DFT results

With DFT-PBEsol, we obtain for half-Heusler ScAuSn (F$\bar{4}$3m) a shear modulus (Hill average) of 49.27 GPa, a Young's modulus (Hill average) of 127.3 GPa, an elastic constant C11 of 150.6 GPa, an elastic constant C12 of 77.59 GPa, an elastic constant C44 of 60.25 GPa and a Poisson's ratio (Hill average) of 0.292. With PET-OMAD-S (machine-learned potential), we obtain for ZrSiO (P4/nmm) a shear modulus (Hill average) of 110.3 GPa, a Young's modulus (Hill average) of 273.7 GPa, an elastic constant C11 of 308.9 GPa, an elastic constant C12 of 133.4 GPa, an elastic constant C13 of 76.59 GPa and an elastic constant C33 of 395.9 GPa. Calculations on rocksalt SnTe with DFT-PBE yield a shear modulus (Hill average) of 27.78 GPa, a Young's modulus (Hill average) of 68.06 GPa, an elastic constant C11 of 116.6 GPa, an elastic constant C12 of 3.59 GPa, an elastic constant C44 of 16.52 GPa and a Poisson's ratio (Hill average) of 0.225. Measurements on it find a shear modulus of 20.8 GPa (isotropic average of measured elastic constants), a Young's modulus of 51.2 GPa (ultrasonic pulse echo), a C11 of 112.5 GPa (298 K), a C12 of 7.5 GPa (298 K), a C44 of 11.72 GPa (298 K) and a Poisson's ratio of 0.3 (ultrasonic pulse echo). Calculations on VAlB (Cmcm) with PET-OMAD-S (machine-learned potential) yield a shear modulus (Hill average) of 158.8 GPa, a Young's modulus (Hill average) of 368.7 GPa, a Poisson's ratio (Hill average) of 0.161, a longitudinal speed of sound in a polycrystal of 9.251 km/s, a transverse speed of sound in a polycrystal of 5.880 km/s and an elastic Debye temperature of 873.6 K. Calculations on Ga2PAs (R-3m) (on the lattice of Al2PAs) with MACE-MPA-0 (machine-learned potential) yield a shear modulus (Hill average) of 46.05 GPa, a Young's modulus (Hill average) of 120.7 GPa, an elastic constant C11 of 165.4 GPa, an elastic constant C12 of 70.49 GPa, an elastic constant C13 of 83.93 GPa and an elastic constant C33 of 146.4 GPa. Calculations on Hg$_4$TeSe$_3$ (P$\bar{4}$3m) with Stillinger-Weber (force field) yield a shear modulus (Hill average) of 17.40 GPa, a Young's modulus (Hill average) of 46.68 GPa, a highest zone-centre vibration of the computed cell of 210.7 cm⁻¹, an energy of mixing from HgTe and HgSe in the F-43m structure of 6.603 meV/atom, a Poisson's ratio (Hill average) of 0.341 and a longitudinal speed of sound in a polycrystal of 2.965 km/s. With PET-OMat-S+D3(BJ) (machine-learned potential), we obtain for BiSb$_3$Se$_2$Te$_4$ (R3m) a shear modulus (Hill average) of 16.77 GPa and a Young's modulus (Hill average) of 42.22 GPa. With PET-OMAD-S (machine-learned potential), we obtain for Hf$_4$Si$_3$GeS$_4$ (I$\bar{4}$2m) a shear modulus (Hill average) of 84.55 GPa, a Young's modulus (Hill average) of 210.6 GPa, a highest zone-centre vibration of the computed cell of 382.0 cm⁻¹, an energy of mixing from HfSiS and HfGeS in the P4/nmm structure of 3.279 meV/atom, a Poisson's ratio (Hill average) of 0.245 and a longitudinal speed of sound in a polycrystal of 5.447 km/s.